First-principles data

trigonal La2BaSe3 [P-3m1, #164]; PBEsol; lattice constant a 4.337 Å; lattice constant c 10.83 Å; density 6.139 g/cm³; mean distance to the nearest neighbour 3.055 Å
orthorhombic Cu2CaO3 [Pmmn, #59]; r2SCAN; lattice constant a 4.074 Å; lattice constant b 10.12 Å; lattice constant c 3.548 Å; density 4.885 g/cm³; mean distance to the nearest neighbour 1.926 Å; shortest distance from Cu to its first shell of neighbours 1.855 Å [measured: a = 9.946, b = 4.079, c = 3.46 Å (on the paper's own axes)]
monoclinic Zn2HgCdSe4 [Pm, #6]; PBEsol; lattice constant a 5.873 Å; lattice constant b 4.134 Å; lattice constant c 8.334 Å; density 6.235 g/cm³; mean distance to the nearest neighbour 2.488 Å; β of the conventional cell 90.06 °
UO2 [Fm-3m]; PBE0; lattice constant a 5.462 Å [measured: a = 5.458 Å (CaF2 type)]
orthorhombic Ni5Hf [Cmmm, #65], (100)-plane biaxial strain: +3%; r2SCAN; lattice constant a 3.514 Å; lattice constant b 11.03 Å; lattice constant c 3.763 Å; density 10.75 g/cm³; mean distance to the nearest neighbour 2.486 Å; shortest distance from Hf to its first shell of neighbours 2.574 Å
trigonal AlGaNP [P3m1, #156], ε_[0001] = +1.5%, uniaxial; r2SCAN; lattice constant a 3.501 Å; lattice constant c 5.886 Å; density 3.766 g/cm³; mean distance to the nearest neighbour 2.041 Å; shortest distance from P to its first shell of neighbours 2.268 Å; longest distance from P to its first shell of neighbours 2.360 Å
δ-SnAu [P6_3/mmc, #194]; vdW-DF2; lattice constant a 4.588 Å; lattice constant c 6.039 Å [measured: a = 4.328, c = 5.523 Å (hexagonal)]
cubic NiGe [P2_13, #198]; r2SCAN; lattice constant a 4.671 Å; density 8.561 g/cm³; mean distance to the nearest neighbour 2.426 Å; shortest distance from Ni to another atom 2.426 Å